* orthorhombic TlIn$_{3}$Cu$_{2}$Cl$_{4}$Br$_{4}$ (space group Amm2): PBEsol+DMFT linear specific heat coefficient γ 19.66 mJ/(mol K²)
* tetragonal YNiSiN (space group P4/nmm), (100) surface, film thickness 7.2 Å: PBEsol+DMFT linear specific heat coefficient γ 6.356 mJ/(mol K²)
* Nb$_{2}$AlC MAX phase: PBEsol+DMFT linear specific heat coefficient γ 4.532 mJ/(mol K²) [experiment: Sommerfeld coefficient = 6 mJ/(mol K²) (MAX phase, low-temperature heat capacity)]
* TiIrCoAl (space group P4mm): PBEsol+DMFT linear specific heat coefficient γ 6.904 mJ/(mol K²)
* tetragonal ZrPd$_{2}$Au (space group I4/mmm), (100) surface, film thickness 4.0 Å: PBEsol+DMFT linear specific heat coefficient γ 12.456 mJ/(mol K²)
* trigonal CoNiCu$_{2}$ (space group P3m1): PBEsol+DMFT linear specific heat coefficient γ 44.52 mJ/(mol K²)
* monoclinic Y$_{3}$Co$_{2}$Sn$_{3}$ (space group C2/m): PBEsol+DMFT linear specific heat coefficient γ 15.552 mJ/(mol K²)
* tetragonal Y$_{3}$PdZn$_{2}$ (space group P4/mmm): PBEsol+DMFT linear specific heat coefficient γ 9.408 mJ/(mol K²)
* trigonal Fe$_{2}$S$_{3}$ (space group P-31c): PBEsol+DMFT linear specific heat coefficient γ 22.390 mJ/(mol K²)
* orthorhombic NiAgCu$_{6}$ (space group Pmm2): PBEsol+DMFT linear specific heat coefficient γ 10.112 mJ/(mol K²)
* cubic HfZrMoAu (space group F-43m): PBEsol+DMFT linear specific heat coefficient γ 7.892 mJ/(mol K²)
* BaCo6As4 (space group I4/mmm): PBEsol+DMFT linear specific heat coefficient γ 15.17 mJ/(mol K²)
* trigonal NbSi$_{4}$C$_{5}$ (space group P3m1): PBEsol+DMFT linear specific heat coefficient γ 12.60 mJ/(mol K²)
* orthorhombic Dy$_{2}$IrRu$_{3}$Si$_{4}$ (space group C222): PBEsol+DMFT linear specific heat coefficient γ 9.59 mJ/(mol K²)
* tetragonal Fe$_{2}$NiZnP (space group P4/mmm): PBEsol+DMFT (remark: not the ground state) linear specific heat coefficient γ 108.30 mJ/(mol K²)
* cubic ScNi$_{4}$Sb (space group F-43m): PBEsol+DMFT linear specific heat coefficient γ 21.624 mJ/(mol K²)
* cubic TaAlCo$_{4}$ (space group F-43m): PBEsol+DMFT linear specific heat coefficient γ 24.294 mJ/(mol K²)
* tetragonal PrMo$_{2}$Si$_{2}$C (space group P4/mmm): PBEsol+DMFT linear specific heat coefficient γ 7.908 mJ/(mol K²)
* cubic TiW$_{3}$ (space group Fm-3m): PBEsol+DMFT linear specific heat coefficient γ 7.888 mJ/(mol K²)
* cubic NbRu$_{2}$ (space group Fd-3m): PBEsol+DMFT linear specific heat coefficient γ 9.537 mJ/(mol K²)
* cubic V$_{3}$Si: PBEsol+DMFT linear specific heat coefficient γ 24.548 mJ/(mol K²) [experiment: Sommerfeld coefficient = 52.8 mJ/(mol K²) (below a martensitic transformation at 21.2 K, by heat capacity, on a single crystal)]
* orthorhombic RuPtAl$_{2}$ (space group Fmm2): PBEsol+DMFT linear specific heat coefficient γ 2.384 mJ/(mol K²)
* hexagonal Zr$_{2}$NiAsP (space group P6$_{3}$/mmc): PBEsol+DMFT linear specific heat coefficient γ 2.020 mJ/(mol K²)
* cubic Hf$_{15}$Ru (space group Pm-3m): PBEsol+DMFT linear specific heat coefficient γ 52.99 mJ/(mol K²)